{"formula": "Ba2Sr2Ti3GeO12", "sg": "Pn-3m", "xc": "r2SCAN meta-GGA", "static relative permittivity": 198}
{"formula": "HfMoVC2", "sg": "R3m", "xc": "DFT (PBEsol)", "cell volume per atom [Å3/atom]": 12}
{"formula": "Ca2PbCl6", "sg": "P-3m1", "xc": "SevenNet-0 (machine-learned potential)", "elastic stiffness constant C44 [GPa]": 22.06}
{"formula": "GaAl3O6", "sg": "Cm", "xc": "PBE+D3(BJ)", "calculated largest eigenvalue gap in the neighborhood of the Fermi level [eV]": 3.879, "calculated E_LUMO − E_HOMO [eV]": 3.879, "experiment": "GaAl3O6 (alloy, R-3c): band gap = 7.88 eV (film, XPS energy-loss onset)"}
{"formula": "Sb4C3", "sg": "R-3m", "xc": "PET-OMAD-S (machine-learned potential)", "VRH shear modulus G [GPa]": 33.83, "Hill Young's modulus EH [GPa]": 84.43, "elastic stiffness constant C11 [GPa]": 144.9, "elastic stiffness constant C12 [GPa]": 44.44, "elastic stiffness constant C13 [GPa]": 20.26, "elastic stiffness constant C33 [GPa]": 75.93}
{"formula": "BiB3O6", "sg": "C2", "xc": "r2SCAN+rVV10", "mass density [g/cm^3]": 5.38, "E_compound − E_competing phases [meV/atom]": 104, "cohesive energy per atom [eV per atom]": 6.12, "experiment": "density = 4.8969 g/cm³ (single crystal)"}
{"formula": "A-La2O3", "case": "+1% [11-20] uniaxial strain, lateral dimensions fixed", "xc": "DFT (PBEsol)", "strain energy Es [meV/atom]": 0.910, "uniaxial stress (tension positive) [GPa]": 2.109}
{"formula": "CsCe3Br10", "sg": "Fm-3m", "xc": "r2SCAN+U", "remark": "the magnetic order is undecided", "site magnetic moment (max.) [μ_B]": 1.00, "saturation magnetization [T]": 0.03, "energy of the lowest non-ferromagnetic order relative to the ferromagnetic state [meV per magnetic atom]": 0.0}
{"formula": "CdZnTe2", "sg": "P3m1", "xc": "B3PW91", "calculated band gap [eV]": 1.8}
{"formula": "Sr3NBi", "sg": "Pm-3m", "xc": "DFT (PBEsol)", "wavenumber of the lowest-lying optical phonon at the Brillouin zone centre (negative if imaginary) [cm-1]": 64.07, "average κL at 300 K [W/(m·K)]": 2.692, "mean phonon thermal conductivity κph at 300 K, excluding phonon-isotope scattering [W/(m·K)]": 2.697}
{"formula": "Fe6GaAl", "sg": "P4/mmm", "xc": "r2SCAN meta-GGA", "cell volume per atom [Å3/atom]": 12}
{"formula": "rock-salt HfC", "xc": "DFT (PBEsol)", "room-temperature resistivity [μΩ-cm]": 13, "experiment": "resistivity = 40 μΩ cm (ceramic)"}
{"formula": "Cs2PbF6", "sg": "P-31m", "xc": "HSEsol", "magnetization M [μB per atom]": 0.0}
{"formula": "CuMg4AsS3", "sg": "P3m1", "xc": "HSE06 hybrid DFT", "E_compound − E_competing phases [meV/atom]": 43}
{"formula": "CoSbTe", "sg": "Pmn2_1", "xc": "r2SCAN meta-GGA", "calculated band gap [eV]": 0.0}
{"formula": "K2YScO4", "sg": "P2/c", "xc": "r2SCAN, of the electrons alone, at long wavelengths", "refr. index": 1.863, "birefringence": 0.151}